DFT results

LaMgIn5 (P4/mmm) | r²SCAN | energy above hull: 33 meV/atom | cohesive energy: 2.87 eV/atom | states at Fermi level: 0.36 per eV per atom | unenhanced Sommerfeld coefficient: 5.88 mJ/(mol K²) | density: 6.49 g/cm³
post-perovskite CaPtO3 | r2SCAN, quasi-harmonic to first order, at constant pressure, with the electrons' part, if any | heat capacity at constant pressure at 300 K by r2SCAN: 95.5 J/(mol K)
Mg3Ir2Al7 (C2/c, no. 15) | r²SCAN | energy above hull: 54 meV/atom | cohesive energy: 4.16 eV/atom | states at Fermi level: 0.32 per eV per atom | unenhanced Sommerfeld coefficient: 9.1 mJ/(mol K²) | density: 5.00 g/cm³ | formation energy with spin-orbit coupling: -0.437 eV/atom
HfTaP2 (P63/mmc, no. 194) | r2SCAN, harmonic | ratio of the lowest phonon gap's upper edge to its lower by r2SCAN (1 if there is no gap): 2.53 | zero-point energy by r2SCAN: 39.2 meV per atom | vibrational entropy at 298 K by r2SCAN: 128.8 J/(mol K)
MgSc2Fe (P4/mmm, no. 123) | PBEsol+DMFT | electronic heat capacity coefficient γ: 5.092 mJ/(mol K²)
Sr3PdIn3Ge2 (P-62m, no. 189) | r²SCAN | energy above hull: 33 meV/atom | cohesive energy: 3.38 eV/atom | states at Fermi level: 0.39 per eV per atom | unenhanced Sommerfeld coefficient: 8.19 mJ/(mol K²) | density: 6.20 g/cm³
Cu3MnTe2S2 (Cmm2, no. 35) | r²SCAN | energy above hull: 76 meV/atom | cohesive energy: 3.49 eV/atom | states at Fermi level: 0.37 per eV per atom | unenhanced Sommerfeld coefficient: 6.96 mJ/(mol K²) | density: 5.26 g/cm³ | formation energy with spin-orbit coupling: -0.322 eV/atom
CsBa2SnS4Cl (I4/mcm, no. 140) | r2SCAN+rVV10 | isochoric heat capacity (50 K): 95.4 J/(mol K) | isochoric heat capacity (100 K): 158.4 J/(mol K) | isochoric heat capacity (200 K): 199.8 J/(mol K) | isochoric heat capacity (298 K): 212.4 J/(mol K) | isochoric heat capacity (600 K): 221.4 J/(mol K) | isochoric heat capacity (1000 K): 223.2 J/(mol K)
glassy Fe–Ta–B (78 at.% Fe, 9 at.% Ta and 13 at.% B) | r²SCAN (remark: a learned potential made the glass) | vibrational entropy at 300 K: 3.34 k_B per atom | zero-point energy: 43.6 meV/atom
ErPtIn (P-62m, no. 189) | r²SCAN (remark: 4f levels left out) | energy above hull: 0.0 meV/atom | states at Fermi level: 0.76 per eV per atom | unenhanced Sommerfeld coefficient: 5.34 mJ/(mol K²) | density: 12.5 g/cm³ | formation energy with spin-orbit coupling: -1.132 eV/atom
Hf3Pd4Zn4 (Immm) | r²SCAN | energy above hull: 94 meV/atom | cohesive energy: 4.25 eV/atom | states at Fermi level: 0.59 per eV per atom | unenhanced Sommerfeld coefficient: 15.4 mJ/(mol K²) | density: 11.43 g/cm³ | formation energy with spin-orbit coupling: -0.491 eV/atom
Hf2Nb2N3 (I4/mmm, no. 139) | PBEsol+DMFT | electronic heat capacity coefficient γ: 7.819 mJ/(mol K²)
wurtzite AlN | r2SCAN, harmonic | ratio of the lowest phonon gap's upper edge to its lower (1 if there is no gap) by r2SCAN: 1.07 | zero-point energy by r2SCAN: 98.9 meV per atom | vibrational entropy at 298 K by r2SCAN: 19.8 J/(mol K) [measured: standard entropy 20.2 J/(mol K) (298.15 K, evaluated compilation)]
A15 Nb3Ir | PET-OMAD-S (machine-learned potential) | mean linear thermal expansion coefficient at 300 K: 6.408 10⁻⁶/K | mean Grüneisen parameter at 300 K: 1.666 | heat capacity at constant pressure at 300 K: 96.56 J/(mol K) | entropy at 298.15 K: 143.04 J/(mol K)
Cu2(AsO4)Cl (P21/m, no. 11) | r²SCAN | vibrational entropy (50 K): 15.2 J/(mol K) | vibrational entropy (100 K): 52.8 J/(mol K) | vibrational entropy (200 K): 125.6 J/(mol K) | vibrational entropy (298 K): 183.2 J/(mol K) | vibrational entropy (600 K): 303.2 J/(mol K) | vibrational entropy (1000 K): 400.8 J/(mol K)
AcZnI (P-3m1, no. 164) | r2SCAN+rVV10 | energy above hull: 2 meV/atom | cohesive energy: 3.34 eV/atom | states at Fermi level: 0.12 per eV per atom | unenhanced Sommerfeld coefficient: 0.81 mJ/(mol K²) | density: 6.63 g/cm³ | formation energy with spin-orbit coupling: -1.011 eV/atom
NbNi8 (I4/mmm, no. 139) | PBEsol+DMFT | electronic heat capacity coefficient γ: 45.522 mJ/(mol K²)
ZrTiGe (I4/mmm) | PBEsol+DMFT | electronic heat capacity coefficient γ: 9.414 mJ/(mol K²)
Sc2FeGa4Ge2 (I4/mmm, no. 139) | PBEsol+DMFT | electronic heat capacity coefficient γ: 9.558 mJ/(mol K²)
LaPt5Sn2 (Immm) | r²SCAN | energy above hull: 149 meV/atom | cohesive energy: 5.52 eV/atom | states at Fermi level: 0.62 per eV per atom | unenhanced Sommerfeld coefficient: 11.60 mJ/(mol K²) | density: 14.05 g/cm³ | formation energy with spin-orbit coupling: -0.630 eV/atom
V6CoGa (Pm-3, no. 200) | a learned potential, harmonic, on a structure that the potential relaxed and DFT didn't | ratio of the lowest phonon gap's upper edge to its lower (1 if there is no gap) by a learned potential: 1 | zero-point energy by a learned potential: 39.1 meV per atom | vibrational entropy at 298 K by a learned potential: 213.6 J/(mol K)
Ti6Pt7Ga16 (Fm-3m, no. 225) | r²SCAN | energy above hull: 94 meV/atom | cohesive energy: 4.50 eV/atom | states at Fermi level: 0.35 per eV per atom | unenhanced Sommerfeld coefficient: 24.4 mJ/(mol K²) | density: 10.04 g/cm³ | formation energy with spin-orbit coupling: -0.584 eV/atom
LaSI (Pbca, no. 61) | r2SCAN+rVV10, harmonic, at constant volume | harmonic heat capacity at 298 K by r2SCAN: 71.4 J/(mol K)
AgO (P42/mmc) | r²SCAN | energy above hull: 0.0 meV/atom | cohesive energy: 3.01 eV/atom | states at Fermi level: 0.42 per eV per atom | unenhanced Sommerfeld coefficient: 2.00 mJ/(mol K²) | density: 7.08 g/cm³ [measured: AgO (P21/c): density 7.5 g/cm³ (298 K)]